DFT results

rhombohedral potassium tetraselenoantimonate [R3c] was studied in r2SCAN+rVV10, where its density equals 3.67 g/cm³, its energy above competing phases equals -30 meV/atom and its cohesive energy equals 3.07 eV/atom.
Within r2SCAN meta-GGA, HfNiSi3 [Cmmm] is found to have a unscreened plasma energy of free electrons of 3.49 eV, a least unscreened plasma energy over polarisations of 2.28 eV, a lowest plasmon of 19.21 eV, a sunlight absorbed by an opaque piece of 43 %, a daylight through a 10 nm film of 21 % and a width of hyperbolic range of 0.00 eV.
orthorhombic RbGaH2 (rubidium gallium hydride) [Pnma] was studied in r2SCAN meta-GGA, where its electronic permittivity equals 4.76, its ionic permittivity equals 3.02, its refractive index equals 2.18, its birefringence equals 0.897, its reflectance below the gap equals 0.138 and its electronic polarisability equals 10.5 Å³ per formula unit.
Within r2SCAN meta-GGA, monoclinic Sr2O(SO4) [C2/m] is found to have a hole mass (along b) of 0.84 m_e.
Within r2SCAN meta-GGA, Fe3Rh4Zn [Pmmm] is found to have a shear modulus of 101 GPa, a Young's modulus of 261 GPa, a Poisson ratio of 0.29, a density of 9.99 g/cm³, a hydrostatic bulk modulus of 210 GPa and a universal anisotropy index of 0.28.
Within r2SCAN meta-GGA, MnCoAl2 [P4/mmm] is found to have an electrons per atom (filled shells, Mn 3d) of 5.9, a band centre from the Fermi level (filled shells, Mn 3d) of -2.23 eV, an electrons per atom (filled shells, Co 3d) of 8.1, a band centre from the Fermi level (filled shells, Co 3d) of -1.89 eV, an electrons per atom (filled shells, Al 3p) of 2.4 and a band centre from the Fermi level (filled shells, Al 3p) of -4.09 eV.
Within r2SCAN meta-GGA, rhombohedral Ce2PH4 [R-3m] is found to have an electrons per atom (filled shells, Ce 5d) of 2.2, an electrons per atom (filled shells, Ce 4f) of 1.0, a band centre from the Fermi level (filled shells, Ce 4f) of -0.80 eV, an electrons per atom (filled shells, P 3p) of 3.6, a band centre from the Fermi level (filled shells, P 3p) of -1.77 eV and an electrons per atom (filled shells, H 1s) of 1.1.
Within r2SCAN+rVV10, Sr2SeAt2 [P-3m1] is found to have an electron mass (in the ab plane) of 0.47 m_e and an electron mass (along c) of 1.0 m_e.
monoclinic C3H5N7O7 [Pc] was studied in r2SCAN+rVV10 shifted to the HSE06 gap, where its refractive index at long wavelengths equals 1.83, its electronic permittivity equals 3.35, its refractive index at 589 nm equals 1.90, its birefringence at long wavelengths equals 0.312, its birefringence at 589 nm equals 0.339 and its Abbe number equals 14.
tetragonal NdRu2Ge2 (neodymium ruthenium germanide) [I4/mmm] was studied in r2SCAN meta-GGA (remark: 4f levels left out), where its calculated band gap equals 0.00 eV.
Within r2SCAN meta-GGA, monoclinic ordered Mg0.5Zn1.5Pd [C2/c] is found to have a mean Bader charge (Mg) of 1.59 e, a mean Bader charge (Pd) of -0.93 e and a mean Bader charge (Zn) of 0.09 e.
Within r2SCAN+rVV10, orthorhombic NaAuBr4·2H2O [Pnma] is found to have a field gradient Vzz (Na) of 1.18 ×10²¹ V/m², a field gradient's asymmetry (Na) of 0.10, a quadrupole coupling size (Na) of 2.96 MHz, a highest NQR line (Na) of 1.48 MHz, a field gradient Vzz (O) of -14.8 ×10²¹ V/m² and a field gradient's asymmetry (O) of 0.79.
orthorhombic CdAlH5 (cadmium aluminum hydride) [Immm] was studied in HSE06 hybrid DFT, where its calculated band gap equals 0.67 eV.
Within r2SCAN+rVV10, rhombohedral KBa2InI6 (potassium barium indium iodide) [R3] is found to have a quadrupole coupling size (In) of 14.5 MHz and a highest NQR line (In) of 2.42 MHz.
rhombohedral Bi2Sb2S3 [R-3m] was studied in optB86b-vdW, where its net magnetic moment equals 0.00 μB/atom.
Within r2SCAN meta-GGA, pseudowollastonite-type BaGeO3 [C2/c] (at 600 K) is found to have a cubic forces at classical thermal displacements percent of harmonic of 24, a four phonon percent of heat carrying phonons scattering of 12 and a tunnelling percent of conductivity of 26.
Within r2SCAN with HSE06 band edges, the Mg_Ga defect in triclinic GaPSeS3 [P1] (remark: further charges may be stable) is found to have a zero phonon line (electron capture at charge 0) of 2.40 eV, a relaxation energy (electron capture at charge 0) of 0.44 eV, a mean phonon energy (electron capture at charge 0) of 42 meV, a lower bound on the Huang Rhys factor (electron capture at charge 0) of 10.5, a classical barrier to nonradiative capture (electron capture at charge 0) of 2.21 eV and an emission peak if radiative (electron capture at charge 0) of 1.96 eV.
Within r2SCAN+rVV10, the rhombohedral BaTiO3(11-20)/BaSnO3(100) interface, lattice match 2 is found to have a work of separation of 1.30 J/m², a shortest distance across of 2.02 Å and an interface dipole of -0.981 eV.
The (10-10) facet of trigonal Rb2NaRhCl6 (rubidium sodium rhodium chloride) [P-3m1] (film 18.0 angstroms in thickness) was studied in r2SCAN meta-GGA, where its calculated band gap equals 2.11 eV.
O vacancy in B-Nb2O5 [C2/c] (site 8f at 0.11 0.45 0.97) was studied in DD-RSH-CAM (remark: further charges may be stable), where its zero phonon line (hole capture at charge +1) equals 3.91 eV, its relaxation energy (hole capture at charge +1) equals 1.14 eV, its mean phonon energy (hole capture at charge +1) equals 84 meV, its lower bound on the Huang Rhys factor (hole capture at charge +1) equals 13.6, its classical barrier to nonradiative capture (hole capture at charge +1) equals 1.69 eV and its emission peak if radiative (hole capture at charge +1) equals 2.77 eV.
Th2S3-type Ti2O3 [Pnma] was studied in r2SCAN+U, where its formation energy equals -3.08 eV/atom. Measurements on Ti2O3 (β, R-3c) find a formation enthalpy of -1520.9 kJ/mol (298 K).
Within r2SCAN+rVV10, tetragonal NpI4Cl [I4/m] is found to have an energy above hull of 157 meV/atom, a cohesive energy of 3.03 eV/atom, a density of 5.28 g/cm³ and a formation energy with spin-orbit coupling of -1.044 eV/atom.
NaYW2O8 [I-4] was studied in r2SCAN meta-GGA, where its formation energy equals -2.74 eV/atom.
trigonal BaCu2GeSe4 [P3121] was studied in HSE06 hybrid DFT, where its calculated least direct gap equals 1.67 eV and its calculated band gap with spin-orbit coupling equals 1.63 eV. Measurements on it find a band gap of 1.88 eV (powder).
Within r2SCAN+rVV10 shifted to the HSE06 gap, triclinic C17H15N3OS [P-1] is found to have a calculated onset above band gap of 0.06 eV, an onset of direct absorption at 10 per μm of 2.86 eV, a direct absorption at 589 nm of 0.00 per μm and an efficiency of an ideal solar cell 0.5 μm thick by direct absorption of 6.1 %.
Within r2SCAN meta-GGA, orthorhombic ordered Cs0.5Rb0.5LiHgSe2 [Cmm2] (remark: without LO-TO splitting) is found to have a highest zone-center phonon frequency of 349 cm-1.
Within r2SCAN+rVV10, Hg2Sb2O7 [Fd-3m] is found to have a density of 9.03 g/cm³, an energy above competing phases of -70 meV/atom and a cohesive energy of 3.71 eV/atom.
Within r2SCAN+rVV10, the Ta2N(10-10)/K3OI(110) interface (remark: this method failed a lab check: work of separation) is found to have a work of separation of 1.27 J/m².
Mg2ZnMnO4 [I-42m] (at 300 K) was studied in r2SCAN+U, where its lattice thermal conductivity within one 100 nm grain (a) equals 22 W/(m K), its lattice thermal conductivity within one 100 nm grain (b) equals 22 W/(m K) and its lattice thermal conductivity within one 100 nm grain (c) equals 14 W/(m K).
orthorhombic silver nitrite [Imm2] was studied in HSE06 hybrid DFT, where its calculated band gap equals 2.66 eV.
Within r2SCAN shifted to the HSE06 gap, triclinic Pb6B10O21 [P-1] is found to have a refractive index at long wavelengths of 1.91, an electronic permittivity of 3.66, a refractive index at 589 nm of 1.95, a birefringence at long wavelengths of 0.065, a birefringence at 589 nm of 0.069 and a Abbe number of 31.
Within r2SCAN meta-GGA, L-antimony(III) oxyfluoride is found to have a r2SCAN gap without the coupling of 3.56 eV.